DFT results

ZnSc2In (space group Pmmm)
functional: HSE12s
lowest zone-centre optic mode frequency (negative when imaginary): 115.9 cm-1

tetragonal Cd4 O1 S3 (space group I-42m, tetragonal)
functional: r²SCAN+rVV10
V/N: 22.4 Å^3/atom

orthorhombic cesium europium bromide (space group Pnma, orthorhombic), (010) face, top layer half a layer of CsBr, then Br, from the bulk band edges
functional: r²SCAN+rVV10
CBM depth below vacuum: 1.39 eV

hexagonal Ga3 Zr4 (space group P6/mmm, hexagonal)
functional: r²SCAN
shortest Zr–Zr distance: 2.56 Å
shortest Ga–Ga distance: 2.70 Å
shortest Zr–Ga bond length: 3.03 Å

Pr2Cu2O5 (space group Pbam)
functional: r²SCAN+U
electric field gradient (EFG) Vzz at copper nuclei: -8.07 ×10²¹ V/m²
(Vxx − Vyy)/Vzz at the Cu site: 0.09
modulus of the copper nuclear quadrupole coupling e²Qq/h: 42.9 MHz
highest NQR transition frequency for Cu: 21.5 MHz

orthorhombic Al1 Ba4 Nb1 O8 (space group Cmmm, orthorhombic)
functional: r²SCAN
E_hull: 20 meV/atom
cohesive energy: 6.05 eV/atom
density ρ: 6.18 g/cm3

TiCoIr2 (space group P4/mmm)
functional: r²SCAN + SOC
magnetocrystalline anisotropy K: 3.05 MJ/m³
magnetic anisotropy energy (MAE): 1.0 meV per magnetic atom

CuMgO2 (space group I41/amd)
functional: r²SCAN
enthalpy of formation: -1.82 eV/atom

tetragonal Ga2 Mg6 N1 (space group P4/mmm, tetragonal), (112) face
functional: r²SCAN
work function φ: 3.89 eV

melilite-type Ba2MgGe2O7, interstitial H (H_i), in the growth that favours it most
functional: r²SCAN with HSE06 band edges
midgap formation energy: 0.72 eV

monoclinic Cd1 Cu2 S2 Se2 Si1 (space group C2, monoclinic)
functional: HSE06
computed direct band gap: 1.885 eV
harmonic average of the effective mass of holes over crystal directions: 0.470 m0

tetragonal Ag3 Ga12 Zn1 (space group P4/mmm, tetragonal)
functional: r²SCAN
plasma frequency: 9.16 eV
root mean square (RMS) electron velocity on the Fermi surface: 12.4 ×10⁵ m/s
bulk resistivity × electron mean free path: 7.61 ×10⁻¹⁶ Ω m²
smallest intraband plasma frequency: 8.70 eV
maximum Drude plasma frequency: 9.38 eV
resistivity–mean free path product along the best axis: 7.23 ×10⁻¹⁶ Ω m²

Si(100) grown on InGaP2(112) [zincblende (110)], coincidence cell 3
functional: r²SCAN+rVV10
work of separation per unit area: 1.68 J m⁻²
shortest nearest-neighbour distance across the interface: 2.28 Å
interface dipole: -0.0220 eV

orthorhombic barium aluminate (space group Ama2, orthorhombic), +1% biaxial strain in the (001) plane
functional: MACE-MPA-0 (machine-learned potential)
strain energy: 1.706 meV/atom
average in-plane stress (tensile positive): 1.738 GPa

rhombohedral La2 N1 (space group R-3m, rhombohedral)
functional: r²SCAN+rVV10
enthalpy of formation: -1.05 eV/atom

LaIn2Al2 (space group I4/mmm)
functional: PBEsol+SOC
DOS within ~0.2 eV of EF: 0.547 states/eV per atom

hexagonal Al1 C2 Cr2 Zr1 (space group P63/mmc, hexagonal)
functional: PBEsol
magnetic moment per atom: 0.36 μB per atom

R-3m RbTmS2(0001) on P21/m Zn3Mo2O9(001)
functional: r²SCAN+rVV10 with HSE06 band edges
remark: 4f levels left out
hole barrier from the film into the substrate: 3.68 eV
electron barrier from the substrate into the film: 2.45 eV

monoclinic Au1 Pt2 Sr8 (space group C2/m, monoclinic)
functional: r²SCAN
ρλ product along the least favorable axis: 41.1 ×10⁻¹⁶ Ω m²

BaCoTeO6 (space group C2)
functional: r²SCAN+U
VB1–VB2 splitting in the spin channel of the VBM: 0.08 eV

orthorhombic Cu4 Ge4 La3 (space group Immm, orthorhombic)
functional: r²SCAN
electron occupation of the 5d subshell per lanthanum atom: 2.3
centroid of the occupied La 5d PDOS (EF = 0): -2.49 eV
electron occupation of the 4f subshell per lanthanum atom: 0.2
centroid of the occupied La 4f PDOS (EF = 0): -1.67 eV
electron occupation of the 3d subshell per copper atom: 9.7
centroid of the occupied Cu 3d PDOS (EF = 0): -2.87 eV

Sr4Ca3 (space group Immm)
functional: r²SCAN
enthalpy of formation: 0.00 eV/atom

hexagonal Ca2 Mo3 O8 (space group P63mc, hexagonal), at 600 K
functional: r²SCAN+U
median mean free path (MFP) of heat-conducting phonons: 19 nm
v_median of heat-carrying phonons: 2.7 km s⁻¹
thermal-conductivity-weighted median phonon lifetime: 6.5 ps

LaCo2In2B (space group P4/mmm)
functional: SOGGA
magnetic moment per atom: 0.23 μB per atom

monoclinic Cu1 O6 Rh1 Te1 (space group C2/c, monoclinic)
functional: r²SCAN+U
electric field gradient (EFG) Vzz at tellurium nuclei: 6.56 ×10²¹ V/m²
(Vxx − Vyy)/Vzz at the Te site: 0.60

orthorhombic Ca1 La5 Pt6 (space group Immm, orthorhombic)
functional: r²SCAN
N(EF) with SOC: 0.54 per eV per atom
cohesive energy including spin-orbit coupling: 5.45 eV/atom

monoclinic Al1 Cu1 S1 Te1 (space group Cc, monoclinic), antisite S on the Te sublattice (S_Te)
functional: r²SCAN with HSE06 band edges
zero-phonon line (ZPL) for hole capture at q = -2: 2.25 eV
relaxation energy for hole capture in charge state -2: 0.34 eV
average phonon energy for hole capture in charge state -2: 31 meV
S (Huang–Rhys, lower bound) for h⁺ capture at q = -2: 11.0
classical barrier ΔEb for non-radiative hole capture in the -2 charge state: 2.65 eV
vertical emission energy for radiative hole capture by the -2 state: 1.91 eV

tetragonal As2 Cu2 Sr1 (space group I4/mmm, tetragonal), (001) face
functional: r²SCAN+rVV10
E_surf: 0.80 J m⁻²

cubic Ag3 Ge3 P6 Sn2 (space group I-43m, cubic)
functional: r²SCAN + SOC
remark: The undoped crystal's own electrons and holes change the coefficient by 10 μV/K or more up to 10¹⁸ per cm³ at 300 K, up to 10²⁰ at 600 K and up to 10²⁰ at 900 K, and the second set's often at heavier doping and lower temperature too. Those values, of which some even have their sign reversed, hang on the gap, and on giving electrons and holes the same relaxation time. r2SCAN usually makes a gap too narrow. HSE06 gives these bands a gap of 0.49 eV
electrical conductivity per relaxation time σ/τ of the undoped material at 300 K: 0.021 ×10¹⁸ per Ω m s
electrical conductivity per relaxation time σ/τ of the undoped material at 600 K: 0.90 ×10¹⁸ per Ω m s
electrical conductivity per relaxation time σ/τ of the undoped material at 900 K: 3.5 ×10¹⁸ per Ω m s

chalcostibite copper antimony disulfide, -0.8% biaxial strain in the (001) plane
functional: r²SCAN
lowest zone-centre optic mode frequency (negative when imaginary): 35.02 cm-1

As2SSe2 (space group C2/m), at 0.5 GPa
functional: HSE06+D3(BJ)
computed direct band gap: 1.246 eV

monoclinic vanadium(III) oxide
functional: r²SCAN+U, quasi-harmonic to first order
αV/3 (300 K, r2SCAN+U): 5.1 ×10⁻⁶ K⁻¹
mean αL (r²SCAN+U, 300–1000 K): 6.6 ×10⁻⁶ K⁻¹
Grüneisen γ (r²SCAN+U, 300 K): 1.068
product of volumetric thermal expansion coefficient and isothermal bulk modulus at 300 K (r2SCAN+U): 3.24 MPa/K
expt.: V2O3 (R-3c): linear thermal expansion coefficient 20 10⁻⁶/K (in the basal plane, 295 K, literature value); V2O3 (α-Al2O3 type (trigonal), R-3c): Grüneisen parameter 1.61 (single crystal, 298 K, from Hill average bulk modulus, ultrasonic pulse)